{"formula": "monoclinic Co2 Li3 O6 Ru1", "sg": "C2, no. 5", "xc": "r2SCAN+U", "density [g/cm³]": 5.12, "energy above competing phases [meV/atom]": 5}
{"formula": "triclinic F4 I1 O2 Sb1", "sg": "P-1, no. 2", "xc": "r2SCAN+D4", "energy of formation [eV per atom]": -1.59}
{"formula": "trigonal C1 N1 V2", "sg": "P3m1, no. 156", "case": "constrained to the Nb2CN lattice", "xc": "vdW-DF2", "theoretical band gap [eV]": 0.00}
{"formula": "orthorhombic Ga1 Ti1", "sg": "Cmcm, no. 63", "xc": "r2SCAN", "density [g/cm³]": 5.98, "energy above competing phases [meV/atom]": 49, "cohesive energy [eV/atom]": 4.24, "states at Fermi level [per eV per atom]": 0.74}
{"formula": "trigonal K1 P3 Sn3", "sg": "P3m1, no. 156", "xc": "r2SCAN+rVV10", "density [g/cm³]": 4.41, "cohesive energy [eV/atom]": 3.33, "states at Fermi level [per eV per atom]": 0.415}
{"formula": "rhombohedral Be3 Cu1 Pt1 Zn1", "sg": "R3m, no. 160", "xc": "r2SCAN", "density [g/cm³]": 9.31, "energy above competing phases [meV/atom]": 66, "cohesive energy [eV/atom]": 4.09, "states at Fermi level [per eV per atom]": 0.29}
{"formula": "KNbS2", "sg": "P63/mmc", "xc": "PBE", "density [g/cm³]": 4.01, "energy above competing phases [meV/atom]": 6, "cohesive energy [eV/atom]": 4.70}
{"formula": "monoclinic K2 O5 S2", "sg": "P2_1/m, no. 11", "xc": "r2SCAN+rVV10", "net moment [μB per atom]": 0.00}
{"formula": "CaZn2Sb2", "sg": "P-3m1", "case": "at 3 GPa", "xc": "r2SCAN", "theoretical smallest direct gap [eV]": 0.220, "experimental value": "CaZn2Sb2 (P-3m1) at ambient pressure: band gap = 0.26 eV (polycrystal, thermal gap from the Seebeck maximum)"}
{"formula": "trigonal Ge1 Si1 Ta1", "sg": "P3_212, no. 153", "xc": "r2SCAN", "net moment [μB per atom]": 0.00}
{"formula": "tetragonal Ba1 Br4 Li2", "sg": "I-42m, no. 121", "xc": "r2SCAN+rVV10", "volume [Å³ per atom]": 28.3}
{"formula": "cubic cobaltic fluoride", "sg": "Fd-3m, no. 227", "xc": "r2SCAN+rVV10", "energy of formation [eV per atom]": -2.13, "experimental value": "CoF3 (R-3c): formation enthalpy = -790 kJ/mol (298 K)"}
{"formula": "tetragonal B1 O4 W1", "sg": "I4_1/amd, no. 141", "xc": "r2SCAN", "density [g/cm³]": 8.09, "energy above competing phases [meV/atom]": 108}
{"formula": "hcp Hf", "sg": "P63/mmc", "case": "at 1 GPa", "xc": "r2SCAN", "resistivity from phonons at 300 K (in the basal plane) [μΩ cm]": 27.51, "resistivity from phonons at 300 K (along c) [μΩ cm]": 25.87, "electron-phonon coupling constant λ": 0.382, "electrons' mean free path at 300 K [nm]": 5.599, "experimental value": "Hf (P63/mmc) at ambient pressure: electron–phonon coupling constant = 0.34 (by McMillan's formula, from Tc and Debye temperature, mu* = 0.13); Hf (hexagonal, P63/mmc) at ambient pressure: resistivity = 32 μΩ cm (single crystal, in the basal plane, 273 K), resistivity = 32.7 μΩ cm (single crystal, along c, 273 K)"}
{"formula": "2H-carborundum", "xc": "HSE06@PBE", "theoretical smallest direct gap [eV]": 5.029, "experimental value": "SiC (cubic, F-43m): smallest direct gap = 6.0 eV (300 K)"}
{"formula": "AlRhO3", "sg": "C2/m", "xc": "HSE06", "theoretical least direct gap [eV]": 3.41}
{"formula": "trigonal Al1 Ga2 N3", "sg": "P3m1, no. 156", "case": "(0001) plane strained biaxially by -1%", "xc": "PBEsol", "lowest optical phonon at the zone centre (negative if imaginary) [cm⁻¹]": 119.2, "mean lattice thermal conductivity at 300 K [W/(m K)]": 139.5, "lattice thermal conductivity across the c axis at 300 K [W/(m K)]": 158.1, "lattice thermal conductivity along the c axis at 300 K [W/(m K)]": 102.3, "mean lattice thermal conductivity at 300 K with a single isotope of each element [W/(m K)]": 156.2}
{"formula": "cubic B1 Sc3 Tl1", "sg": "Pm-3m, no. 221", "xc": "r2SCAN", "volume [Å³ per atom]": 20.4, "experimental value": "volume = 18.47 Å³/atom (diffraction)"}
{"formula": "Ca-doped Al27Ga9N36", "xc": "VASP (PBE+U)", "level above the valence edge [eV]": 1.048, "barrier to hole capture [eV]": 0.134, "log10 of the hole capture coefficient [cm³/s]": -7.52, "DLTS peak temperature [K]": 512}
{"formula": "rhombohedral As3 Ca2 Li3 Mg1", "sg": "R3m, no. 160", "xc": "r2SCAN+rVV10", "lowest optical vibration at Γ [cm⁻¹]": 88, "top vibration frequency [cm⁻¹]": 458}
{"formula": "orthorhombic Mn7 O9 Pb2", "sg": "Imm2, no. 44", "xc": "r2SCAN+U", "remark": "the magnetic order is undecided", "net moment [μB per atom]": 0.28}
{"formula": "orthorhombic Al1 Ni1 Sc1", "sg": "Cmcm, no. 63", "xc": "r2SCAN", "density [g/cm³]": 4.71, "cohesive energy [eV/atom]": 4.71, "states at Fermi level [per eV per atom]": 0.60}
{"formula": "rhombohedral calcium carbodiimide", "sg": "R-3m, no. 166", "xc": "PBEsol", "volume [Å³ per atom]": 14.3, "experimental value": "volume = 14.54 Å³/atom (diffraction)"}
{"formula": "Rb2CdI4", "sg": "Fd-3m", "xc": "r2SCAN+rVV10", "shear modulus [GPa]": 3, "Young's modulus [GPa]": 10}
{"formula": "tetragonal Ge4 Ta1 W1", "sg": "P4/mmm, no. 123", "xc": "PBEsol", "lowest optical phonon at the zone centre (negative if imaginary) [cm⁻¹]": 119.9, "resistivity from phonons at 300 K (in the basal plane) [μΩ cm]": 14.47, "resistivity from phonons at 300 K (along c) [μΩ cm]": 36.25, "electron-phonon coupling constant λ": 0.231, "electrons' mean free path at 300 K [nm]": 11.33}
{"formula": "YNiO3", "sg": "Pnma", "xc": "PBE", "largest atomic moment [μB]": 1.03, "magnetisation [T]": 0.00, "lead of parallel spins over the best other order [meV per magnetic atom]": -1, "experimental value": "YNiO3 (monoclinic perovskite, P21/c): ordered moment = 0.7 μB (for Ni, Ni4+ site of charge-disproportionated structure)"}
{"formula": "cubic strontium titanium trioxide", "xc": "PBEsol", "mean electronic relative permittivity": 6.357, "experimental value": "electronic permittivity = 6.1 (from refractive index squared)"}
{"formula": "CaCu5-type YCu5", "xc": "r2SCAN", "volume [Å³ per atom]": 14.5, "experimental value": "volume = 14.76 Å³/atom (diffraction)"}
{"formula": "W2RuCu", "sg": "I4/mmm", "xc": "PBE", "energy of formation [eV per atom]": 0.26}
{"formula": "Ruddlesden-Popper distrontium stannate", "sg": "I4/mmm, no. 139", "xc": "HSE06", "theoretical least direct gap [eV]": 4.96, "density [g/cm³]": 5.75, "energy above competing phases [meV/atom]": 9, "experimental value": "Sr2SnO4 (Cmce): optical gap = 4.6 eV (roughly, at an unstated temperature, by optical absorption)"}
{"formula": "hexagonal Bi1 Cd1 Te3 Tl1", "sg": "P6_3mc, no. 186", "xc": "r2SCAN+rVV10", "bulk modulus [GPa]": 36}
{"formula": "RuPtAgTa", "sg": "F-43m", "xc": "r2SCAN", "energy of formation [eV per atom]": -0.18}